With HSE06, we obtain for ZrNI [R-3m] a theoretical minimum vertical gap between the valence and conduction bands of 2.75 eV, a theoretical band gap in the presence of spin-orbit coupling of 1.07 eV and a theoretical minimum direct band gap with spin-orbit coupling of 2.31 eV.
Calculations on Sr5MnS6 [C2/m] with HSE06 yield a theoretical minimum vertical gap between the valence and conduction bands of 3.44 eV.
With HSE06, we obtain for ordered K2Se0.5S0.5 [R-3m] a theoretical minimum vertical gap between the valence and conduction bands of 3.17 eV and a theoretical band gap in the presence of spin-orbit coupling of 3.05 eV.
Calculations on Ga2C4As2N2H16Se7 [C2/c] with HSE06 yield a theoretical minimum vertical gap between the valence and conduction bands of 3.01 eV.
With r²SCAN, we obtain for Zn2MgO3 [P2_1] a theoretical minimum vertical gap between the valence and conduction bands of 2.13 eV. In experiments on Zn2MgO3 (alloy, P63mc), the band gap is 3.99 eV (film, optical transmission).
Calculations on Rb3Mg2PuCl9 [P-3m1] with HSE06 yield a theoretical minimum vertical gap between the valence and conduction bands of 1.41 eV.
With r²SCAN, we obtain for SrGeTeO6 [P-31c] a theoretical minimum vertical gap between the valence and conduction bands of 4.11 eV and a theoretical band gap in the presence of spin-orbit coupling of 4.01 eV.
With HSE06, we obtain for Nb3PoBr7 [P3m1] a theoretical minimum vertical gap between the valence and conduction bands of 1.43 eV, a theoretical band gap in the presence of spin-orbit coupling of 1.34 eV and a theoretical minimum direct band gap with spin-orbit coupling of 1.36 eV.
Calculations on HgCdS2 [R3m] with r2SCAN+rVV10 yield a theoretical minimum vertical gap between the valence and conduction bands of 0.49 eV and a theoretical band gap in the presence of spin-orbit coupling of 0.46 eV.
With HSE06, we obtain for Ga2MgSiN4 [Pmn2_1] a theoretical minimum vertical gap between the valence and conduction bands of 4.39 eV.
Calculations on KAg2SbBr6 [R3] with HSE06 yield a theoretical minimum vertical gap between the valence and conduction bands of 3.29 eV, a theoretical band gap in the presence of spin-orbit coupling of 3.10 eV and a theoretical minimum direct band gap with spin-orbit coupling of 3.15 eV.
Calculations on MgLiCl3 [C2/m] with HSE06 yield a theoretical minimum vertical gap between the valence and conduction bands of 7.03 eV and a theoretical band gap in the presence of spin-orbit coupling of 7.00 eV.
With HSE06, we obtain for CaNa4P2 [R-3m] a theoretical minimum vertical gap between the valence and conduction bands of 1.62 eV and a theoretical band gap in the presence of spin-orbit coupling of 1.58 eV.
Calculations on RhEuF6 [P-1] with HSE06 yield a theoretical minimum vertical gap between the valence and conduction bands of 2.28 eV.
Calculations on wurtzite-derived BeSiN2 with vdW-DF2 yield a theoretical minimum vertical gap between the valence and conduction bands of 5.81 eV.
With HSE06, we obtain for Ti2O3F2 [Cmmm] a theoretical minimum vertical gap between the valence and conduction bands of 4.27 eV.
With r2SCAN0, we obtain for rock-salt LiBr [Fm-3m] (on the r2SCAN structure) a theoretical minimum vertical gap between the valence and conduction bands of 7.43 eV. Measurements on it find a band gap of 7.6 eV (rock salt, mostly low-temperature values).
With HSE06, we obtain for AlNa3Te3 [P2_1/c] a theoretical minimum vertical gap between the valence and conduction bands of 2.99 eV, a theoretical band gap in the presence of spin-orbit coupling of 2.76 eV and a theoretical minimum direct band gap with spin-orbit coupling of 2.89 eV.
Calculations on Pr2(CN2)NBr [Cmmm] with HSE06 (remark: 4f levels left out) yield a theoretical minimum vertical gap between the valence and conduction bands of 3.19 eV.
With HSE06, we obtain for KNaPb2F6 [P21/c] a theoretical minimum vertical gap between the valence and conduction bands of 4.95 eV, a theoretical band gap in the presence of spin-orbit coupling of 4.68 eV and a theoretical minimum direct band gap with spin-orbit coupling of 4.68 eV.
With HSE06, we obtain for MoMnSe4 [P-6m2] a theoretical minimum vertical gap between the valence and conduction bands of 0.99 eV.
With HSE06, we obtain for U2ScRb2S6 [C2/m] a theoretical minimum vertical gap between the valence and conduction bands of 0.71 eV.
Calculations on Pu2PaMnO8 [Cmm2] with r2SCAN+U yield a theoretical minimum vertical gap between the valence and conduction bands of 0.84 eV and a theoretical band gap in the presence of spin-orbit coupling of 0.92 eV.
Calculations on ordered Rb3.5Li0.5Hf11Te24 [P1] with HSE06 yield a theoretical minimum vertical gap between the valence and conduction bands of 0.56 eV.